DFT results

| Formula | Space group | System | Theory | Remark | Result | observed |
|---|---|---|---|---|---|---|
| CsCaBiBr6 | P-31m | - | DFT-r2SCAN | - | average electron effective mass 1.11 mₑ | - |
| BaGdCuSe3 | Cmcm | - | r²SCAN+rVV10 | - | Néel transition temperature 1.2 K; magnetic transition temperature (MFA) 3.3 K; Weiss temperature θW -4.6 K; bandwidth of the spin-wave dispersion 0.24 meV; maximum magnon propagation speed 0.15 km s⁻¹ | - |
| Ca3MoO6 | C2/m | - | r²SCAN shifted to the HSE06 gap | - | refractive index along the b axis at 589 nm 2.19; principal refractive index at 589 nm (axis inclined 17° to c) 2.19; refractive index at 589 nm in a direction 50° from the a axis 2.25 | - |
| Rb2S | P42/mnm | - | DFT (LDA) | - | average volume per atom 43.3 Å3/atom | Rb2S (Fm-3m): volume = 37.31 Å³/atom (diffraction) |
| VTe5 | Cmcm | - | r²SCAN+rVV10 | - | electronic density of states near the Fermi level (within about 0.4 eV) 0.266 states/eV per atom; degree of spin polarisation around EF 47.09 %; shear modulus (VRH average) 10.72 GPa; polycrystalline Young's modulus (Hill) 28.20 GPa; highest spin magnetic moment among all atomic sites 1.608 μB; ν (Hill average) 0.316 | - |
| Sr6BiAl(BO3)6 | R-3 | - | DFT-HSE06 | - | calculated band gap 5.56 eV | - |
| TlUH2Br8 | P-1 | - | r²SCAN+rVV10 | - | C45 0.0 GPa; C46 1.4 GPa; C56 1.2 GPa | - |
| KBiMnCl6 | P-31c | - | r²SCAN+U+rVV10 | - | Weiss temperature θW -1.2 K | - |
| NaK2Cl3 | I4/mmm | - | DFT (LDA) | - | formation energy -2.30 eV atom⁻¹ | - |
| fcc yttrium(II) hydride | - | - | r²SCANh | - | formation energy -0.81 eV atom⁻¹ | formation enthalpy = -221.8 kJ/mol (cubic, 298 K) |
| VNiB2 | Pnma | - | DFT-r2SCAN | - | electronic DOS at the Fermi energy 0.38 per eV per atom | - |
| NaSmCoWO6 | P21 | - | r²SCAN+U | - | Na root mean square displacement (1D RMSD) at 0 K 0.067 Å; Sm root mean square displacement (1D RMSD) at 0 K 0.032 Å; Co root mean square displacement (1D RMSD) at 0 K 0.040 Å; W root mean square displacement (1D RMSD) at 0 K 0.027 Å; O root mean square displacement (1D RMSD) at 0 K 0.056 Å | - |
| Ti3C2N | P-3m1 | uniaxial ε_[1-100] = +2.4%, ε⊥ = 0 | DFT-PBEsol | without LO-TO splitting | maximum zone-center phonon frequency (no LO-TO splitting) 679 cm⁻¹ | - |
| Cd3HgSe2Te2 | P3m1 | - | vdW-DF2 | - | wavenumber of the lowest-lying optical phonon at the Brillouin zone centre (negative if imaginary) 15.14 cm⁻¹ | - |
| La3MgAlS7 | P63 | Zr on La's site, in the growth that favours it most | r²SCAN with HSE06 band edges | - | formation energy at the VBM for charge state +1 -0.77 eV; formation energy at the VBM for charge state 0 1.49 eV; formation energy at the VBM for charge state -1 4.49 eV | - |
| RuSi | P4/nmm | on the lattice of PtSi | OFR2 | - | calculated band gap 0.00 eV | unstrained RuSi (P213): band gap = 0.31 eV (activated resistivity) |
| Na22Sb7S31 | P1 | - | DFT-r2SCAN | - | volumetric mass density 2.63 g/cm^3; energy relative to competing phases 21 meV/atom; E_coh 3.11 eV atom⁻¹ | - |
| Sr2ZnS3 | Pnma | 300 K | DFT-r2SCAN | - | median phonon group velocity (heat-carrying modes, minimum-κ direction) 2.0 km s⁻¹; κ-weighted median phonon lifetime for transport along the least conductive direction 10 ps | - |
| PrPS4 | I41/acd | - | DFT-r2SCAN | - | Pr-projected ⟨ωph⟩ 104 cm⁻¹; P-projected ⟨ωph⟩ 416 cm⁻¹; S-projected ⟨ωph⟩ 244 cm⁻¹ | - |
| InGa3N4 | P3m1 | hole carriers | HSE06 with spin–orbit coupling | - | absolute Seebeck coefficient S(T = 900 K) at doping level N = 1e+18 cm⁻³ 720 uV/K; absolute Seebeck coefficient S(T = 900 K) at doping level N = 1e+19 cm⁻³ 522 uV/K; absolute Seebeck coefficient S(T = 900 K) at doping level N = 1e+20 cm⁻³ 323 uV/K; absolute Seebeck coefficient S(T = 900 K) at doping level N = 1e+21 cm⁻³ 128 uV/K | - |
| Cd4SF6 | P42/nmc | - | r²SCAN shifted to the HSE06 gap | - | photon energy at which the direct absorption coefficient reaches 1 μm⁻¹ 3.42 eV; calculated absorption onset relative to the band gap 0.04 eV; photon energy at which the direct absorption coefficient reaches 10 μm⁻¹ 5.38 eV; direct-transition absorption coefficient α(589 nm) 0.00 per μm; theoretical maximum power conversion efficiency of a 0.5 μm thick solar cell from direct absorption 1.5 % | - |
| Li2CoI4 | I-42m | - | r²SCAN+U+rVV10 | - | average Bader volume of Li 4.1 Å³; average Bader volume of Co 15.6 Å³; average Bader volume of I 53.8 Å³ | - |
| La2Si2O7 glass | - | H_i | DFT-HSE06 | this method missed its lab check; a learned potential made the glass; only 3 of 6 sites gave a value | 1σ site-to-site variation in the vertical trap level above EV, charge state change 0 to +1 0.91 eV | - |
| C13H4F5N | P-1 | - | r²SCAN+rVV10 shifted to the HSE06 gap | - | n∞ 1.95; high-frequency dielectric constant 3.79; n at 589 nm 2.11; optical birefringence (λ → ∞) 0.854; birefringence at 589 nm 1.066; photon energy at which the direct absorption coefficient reaches 1 μm⁻¹ 2.57 eV | - |